formula, source, cell volume V [Å³]
"CsNiF3 (hexagonal, P63/mmc, 10 atoms per cell, 298 K)", measured, 176
"Ba2As2S5 (Pca21, Z = 8, diffraction)", measured, 1918